First-principles data

## In(101)/AlInN₂(100) [wurtzite (11-20)] stack, fit 3
r²SCAN+rVV10 results
shortest distance across: 2.21 Å
interface dipole: 0.0786 eV

## Ti2VIr in P42/mmc
r²SCAN results
nearest neighbours (V–V): 2.41 Å
nearest neighbours (Ti–Ti): 2.46 Å
nearest neighbours (Ti–Ir): 2.71 Å

## Au₂ZnGa in C2/c
r²SCAN results
permittivity at 633 nm (ε1): -25
permittivity at 633 nm (ε2): 24

## La2GeCN4F2 in C2/m
r²SCAN results
mean electronic relative permittivity: 4.423
long-wavelength refractive index (mean over directions): 2.103

## Rb₂HoYSe₄ in P2/m
r²SCAN+rVV10 results
mean Bader basin volume (Rb): 28.0 Å³
mean Bader basin volume (Ho): 16.2 Å³
mean Bader basin volume (Y): 15.3 Å³
mean Bader basin volume (Se): 38.0 Å³

## La₂Au₆Al in P3̄m1, -0.8% axial strain in the [0001] direction
r²SCAN results
density of states within about 0.2 eV of the Fermi level: 0.405 states/eV per atom
energy relative to the unstrained cell: 0.241 meV/atom
uniaxial stress, positive in tension: -0.521 GPa

## tetragonal perovskite PbVO₃
r²SCANh results
calculated band gap: 2.52 eV

## Nb₆Mn₅Ru in Immm
r²SCAN results
resistivity times mean free path along worst axis: 14.7 ×10⁻¹⁶ Ω m²

## Ag₃PS₄ in I4̄2m
HSE results
calculated smallest direct gap: 2.490 eV
experiment: Ag3PS4 (Pmn21): band gap 2.43 eV (powder, diffuse reflectance)

## Zr2N2S in P63/mmc
r²SCAN results
vibrational free energy (50 K): 65 meV/atom
vibrational free energy (100 K): 64 meV/atom
vibrational free energy (200 K): 56 meV/atom
vibrational free energy (298 K): 40 meV/atom
vibrational free energy (600 K): -45 meV/atom
vibrational free energy (1000 K): -213 meV/atom

## NaInS₂(101̄4)/WS₂(0001) stack
r²SCAN+rVV10 results
work of separation: 0.313 J/m²
shortest distance across: 3.35 Å
interface dipole: 0.108 eV

## SrGeAs₂O₈ in C2/m
r²SCAN results
lowest optical phonon at the zone centre (negative if imaginary): 32.49 cm⁻¹
mean electronic relative permittivity: 3.116
long-wavelength refractive index (mean over directions): 1.765

## PtS in F4̄3m
r²SCAN results
density of states within about 0.2 eV of the Fermi level: 0.862 states/eV per atom
mean Fermi velocity: 6.255 10⁵ m/s
energy relative to the P42/mmc structure: 519.0 meV/atom

## CaY₂GaO in P4/mmm
HSE results
calculated band gap: 0.00 eV

## HfCuGa2 in Cmcm
r²SCAN results
mean interband ε2 from 800 to 2500 nm: 32

## ScHf₄N₄ in I4/m
r²SCAN results
calculated band gap: 0.00 eV

## RhIr₂B₂ in P2₁/m
r²SCAN results
unscreened plasma energy of free electrons: 4.64 eV
least unscreened plasma energy over polarisations: 4.31 eV
sunlight absorbed by an opaque piece: 42 %
daylight through a 10 nm film: 25 %
width of hyperbolic range: 0.00 eV
mean interband ε2 from 800 to 2500 nm: 39

## FeIr₂Al₈ in Immm
r²SCAN results
volume: 14.7 Å³/atom

## Ca₆MnN₅ in P6₃/mcm
r²SCAN results
highest mode slope: 6.2 cm-1/GPa
highest mode Gruneisen parameter: 0.68
least Gruneisen parameter of modes from 50 cm-1: 0.21
bulk modulus: 84 GPa

## SrRuO₃ in I4/mcm, at a pressure of 1.5 GPa
HSE results
net magnetic moment: 0.40 μB/atom
experiment: SrRuO3 (orthorhombic distorted perovskite (GdFeO3 type), Pnma) at ambient pressure: saturation moment per atom 0.28 μB (high-field magnetization)

## Ca₃Mg₂In in Cmmm
r²SCAN results
nearest neighbours (Ca–In): 3.31 Å
nearest neighbours (Ca–Mg): 3.39 Å

## Sb₂S₂Te in R3m
rVV10 results
remark: doubtful
hole mass (harmonic mean over directions): 0.259 m_e

## MnZr on an amorphous Al₂O₃ substrate
r²SCAN with HSE06 band edges results
remark: a learned potential made the glass; doubtful
hole barrier: 4.76 eV

## ZnNiO₂ in P4/mmm, temperature: 300, grain: 20
r²SCAN+U results
share of the heat-carrying phonons' scattering that is by four-phonon collisions at 300 K by the Boltzmann equation in r2SCAN+U: 12.4 %
free path beyond which half of the heat is carried at 300 K by the Boltzmann equation in r2SCAN+U: 212.9 nm